First-principles data

Within r2SCAN+rVV10, monoclinic Hg<sub>2</sub>SO<sub>4</sub> (space group #13) is found to have a volume of 16.4 A^3/atom. Measurements on it find a volume of 16.59 Å³/atom (295 K, diffraction).
Within r²SCAN, Ba8Al16O31 (space group P312) is found to have a volume of 15.1 A^3/atom.
Fe4Se5 (space group Cmcm) was studied in r²SCAN (remark: not the ground state; doubtful: it relaxed to a cell whose proportions differ from the given one's by over 8%), where its volume equals 18.8 A^3/atom.
monoclinic Rb<sub>2</sub>KYbF<sub>6</sub> (space group #14) was studied in r²SCAN, where its volume equals 19.4 A^3/atom.
CsCrP2S7 (space group C2) was studied in r²SCAN, where its volume equals 26.1 A^3/atom. In the lab, CsCrP2S7 (C2) shows a volume of 24.93 Å³/atom (290 K, diffraction).
orthorhombic LaTl<sub>2</sub>Bi<sub>2</sub> (space group #63) was studied in r2SCAN+rVV10, where its volume equals 31.8 A^3/atom.
Within r²SCAN, rhombohedral BaPdAuZn (space group #160) is found to have a volume of 24.4 A^3/atom.
tetragonal Hf<sub>5</sub>Ru<sub>3</sub> (space group #123) was studied in vdW-DF3-opt1, where its volume equals 17.6 A^3/atom.
Within PBEsol, Mg5Pd4Ni (space group P4/mmm) is found to have a volume of 15.1 A^3/atom.
Within r²SCAN, trigonal Mn<sub>2</sub>Fe<sub>3</sub>Ga<sub>4</sub> (space group #164) (at 12 GPa) is found to have a volume of 12.2 A^3/atom.
Li2O (space group I41/amd) was studied in r²SCAN, where its volume equals 10.7 A^3/atom. Experiment gives Li2O (Fm-3m) a volume of 8.23 Å³/atom (diffraction).
Within MACE-MPA-0 (machine-learned potential), orthorhombic Mn<sub>3</sub>Cu (space group #59) (uniaxial strain ∥ [001]: -0.75%) is found to have a volume of 11.9 A^3/atom.
Within r²SCAN, monoclinic Y<sub>2</sub>ScZrAs<sub>4</sub> (space group #10) is found to have a volume of 22.4 A^3/atom.
FeS (space group P63/mmc) was studied in MS-PBEl, where its volume equals 12.5 A^3/atom. When FeS (P-62c) is measured, the volume is 15.10 Å³/atom (diffraction).
monoclinic Pd<sub>3</sub>Cu<sub>7</sub> (space group #12) was studied in r²SCAN, where its volume equals 12.6 A^3/atom.
Within r²SCAN, monoclinic Dy<sub>6</sub>MoO<sub>12</sub> (space group #14) is found to have a volume of 13.6 A^3/atom.
ZnMnO3 (space group R-3) was studied in r2SCAN+U, where its volume equals 9.8 A^3/atom.
trigonal Ba<sub>3</sub>Ga<sub>2</sub>TiO<sub>8</sub> (space group #164) was studied in r²SCAN, where its volume equals 14.8 A^3/atom.
Within vdW-DF3-opt2, alpha-Zn<sub>3</sub>P<sub>2</sub> (space group #137) is found to have a volume of 18.5 A^3/atom. Experimentally, Zn3P2 (P42/nmc) has a volume of 18.59 Å³/atom (diffraction).
TaMn4Al3 (space group P4/mmm) was studied in PBEsol, where its volume equals 12.8 A^3/atom.
Within r²SCAN, tetragonal Sc<sub>3</sub>Mg<sub>2</sub>Al (space group #123) is found to have a volume of 21.8 A^3/atom.
Within r²SCAN, tetragonal Cs<sub>4</sub>CaF<sub>5</sub> (space group #87) is found to have a volume of 29.0 A^3/atom.
Within LDA, rhombohedral BaCu<sub>2</sub>Ga (space group #166) is found to have a volume of 21.2 A^3/atom.
La2NiSb (space group Pnma) (+2% uniaxial strain along [001]) was studied in HSEsol, where its volume equals 27.0 A^3/atom.
Sc5Au2Sb (space group I4/mcm) was studied in r²SCAN, where its volume equals 21.9 A^3/atom.
Within r²SCAN, cubic SnN<sub>2</sub> (space group #205) is found to have a volume of 11.0 A^3/atom.
Y2MnIr4Ga3 (space group P-4m2) was studied in r²SCAN, where its volume equals 17.9 A^3/atom.
orthorhombic SrPtSe<sub>2</sub> (space group #63) was studied in r²SCAN, where its volume equals 26.4 A^3/atom.
tetragonal Cr<sub>2</sub>PtCu (space group #123) was studied in PET-OMat-S (machine-learned potential), where its volume equals 12.7 A^3/atom.
Within PET-OMat-S (machine-learned potential), tetragonal Mn<sub>3</sub>Co<sub>4</sub>Ge (space group #139) is found to have a volume of 11.6 A^3/atom.
Within PBEsol, TaMoN (space group R3m) is found to have a volume of 12.5 A^3/atom. In the lab, TaMoN (P4/nmm) shows a volume of 12.34 Å³/atom (diffraction).
Within BEEF-vdW, rhombohedral AgBiP<sub>2</sub>Se<sub>6</sub> (space group #148) is found to have a volume of 29.1 A^3/atom. When it is measured, the volume is 25.30 Å³/atom (293 K, diffraction).